Computed values

Q: What does PBEsol give for ordered LaSb0.75P0.25 [Pm-3m]?
A: The average linear CTE at 300 K is 11.92 ×10⁻⁶ K⁻¹, the Grüneisen parameter at 300 K is 1.734, the constant-pressure heat capacity at 300 K is 49.38 J/(mol K) and the absolute entropy at 298.15 K is 83.26 J/(mol K).

Q: What does PET-OMAD-S (machine-learned potential) give for SrPbMo2O8 [I-4]?
A: The average linear CTE at 300 K is 13.96 ×10⁻⁶ K⁻¹, the Grüneisen parameter at 300 K is 1.287, the constant-pressure heat capacity at 300 K is 238.6 J/(mol K) and the absolute entropy at 298.15 K is 301.0 J/(mol K).

Task: estimate the PBEsol result for ordered AgBr0.75Cl0.25 [Pm-3m].
Answer: average linear CTE at 300 K 29.86 ×10⁻⁶ K⁻¹, Grüneisen parameter at 300 K 2.615, constant-pressure heat capacity at 300 K 52.56 J/(mol K) and absolute entropy at 298.15 K 102.38 J/(mol K)

Q: What does PET-OMAD-S (machine-learned potential) give for Zn4Te3O [P-43m]?
A: The average linear CTE at 300 K is 8.962 ×10⁻⁶ K⁻¹, the Grüneisen parameter at 300 K is 0.991, the constant-pressure heat capacity at 300 K is 189.36 J/(mol K) and the absolute entropy at 298.15 K is 296.32 J/(mol K).

Task: estimate the PBEsol result for gamma2′-AuCd.
Answer: average linear CTE at 300 K 21.24 ×10⁻⁶ K⁻¹, Grüneisen parameter at 300 K 3.305, constant-pressure heat capacity at 300 K 52.54 J/(mol K) and absolute entropy at 298.15 K 97.92 J/(mol K)
Experimentally, AuCd (phase not stated) has a standard entropy of 23.9 cal/(mol K) (298.15 K). Experimentally, AuCd (phase not stated) has a linear thermal expansion coefficient of 18.9 10⁻⁶/K (293 K).

Q: What does PET-OMAD-S (machine-learned potential) give for Sr2TeSe [P4/mmm]?
A: The average linear CTE at 300 K is 14.02 ×10⁻⁶ K⁻¹, the Grüneisen parameter at 300 K is 1.272, the constant-pressure heat capacity at 300 K is 99.12 J/(mol K) and the absolute entropy at 298.15 K is 177.00 J/(mol K).

Q: What does PBEsol give for rock-salt LaTe [Fm-3m]?
A: The average linear CTE at 300 K is 10.98 ×10⁻⁶ K⁻¹, the Grüneisen parameter at 300 K is 1.624, the constant-pressure heat capacity at 300 K is 50.50 J/(mol K) and the absolute entropy at 298.15 K is 90.80 J/(mol K).
Experimentally, it has a linear thermal expansion coefficient of 18 10⁻⁶/K (293 to 573 K, X-ray).

Task: estimate the PET-OMAD-S (machine-learned potential) result for zinc-blende GaP [F-43m] (at 2 GPa).
Answer: average linear CTE at 300 K 4.152 ×10⁻⁶ K⁻¹, Grüneisen parameter at 300 K 0.591, constant-pressure heat capacity at 300 K 43.66 J/(mol K) and absolute entropy at 298.15 K 53.66 J/(mol K)
Experiment gives GaP (F-43m) at ambient pressure a Grüneisen parameter of 0.76 (high-temperature value, thermal expansion), a heat capacity of 44.11 J/(mol K) (298.15 K) and a standard entropy of 50.5 J/(mol K) (298.15 K, adiabatic calorimetry). Experiment gives GaP (zincblende, F-43m) a linear thermal expansion coefficient of 5.3 10⁻⁶/K (single crystal, 300 K, n-type, 1-8e16 cm-3).

Task: estimate the PET-OMAD-S (machine-learned potential) result for 3C-SiC (under 4 GPa pressure).
Answer: average linear CTE at 300 K 2.115 ×10⁻⁶ K⁻¹, Grüneisen parameter at 300 K 0.659, constant-pressure heat capacity at 300 K 26.96 J/(mol K) and absolute entropy at 298.15 K 17.092 J/(mol K)
As measured, SiC (cubic, beta, F-43m) at ambient pressure has a heat capacity of 26.86 J/(mol K) (298.15 K) and a standard entropy of 16.61 J/(mol K) (298.15 K). As measured, SiC (phase not stated) at ambient pressure has a Grüneisen parameter of 0.76 (300 K). As measured, SiC (β, F-43m) at ambient pressure has a linear thermal expansion coefficient of 4.3 10⁻⁶/K (ceramic).

Q: What does PBE give for KF [Fm-3m]?
A: The average linear CTE at 300 K is 36.33 ×10⁻⁶ K⁻¹, the Grüneisen parameter at 300 K is 1.630, the constant-pressure heat capacity at 300 K is 50.02 J/(mol K) and the absolute entropy at 298.15 K is 68.98 J/(mol K).
When it is measured, the linear thermal expansion coefficient is 31.4 10⁻⁶/K (cubic), the Grüneisen parameter is 1.52 (295 K, quoted experimental value), the heat capacity is 49.04 J/(mol K) (298 K) and the standard entropy is 67 J/(mol K) (298 K).

Task: estimate the PET-OMAD-S (machine-learned potential) result for rock-salt YS [Fm-3m] (under 1.5 GPa pressure).
Answer: average linear CTE at 300 K 10.42 ×10⁻⁶ K⁻¹, Grüneisen parameter at 300 K 1.722, constant-pressure heat capacity at 300 K 46.10 J/(mol K) and absolute entropy at 298.15 K 58.38 J/(mol K)

Task: estimate the PBEsol result for Hf2VB6 [R-3m].
Answer: average linear CTE at 300 K 5.228 ×10⁻⁶ K⁻¹, Grüneisen parameter at 300 K 1.444, constant-pressure heat capacity at 300 K 144.81 J/(mol K) and absolute entropy at 298.15 K 118.98 J/(mol K)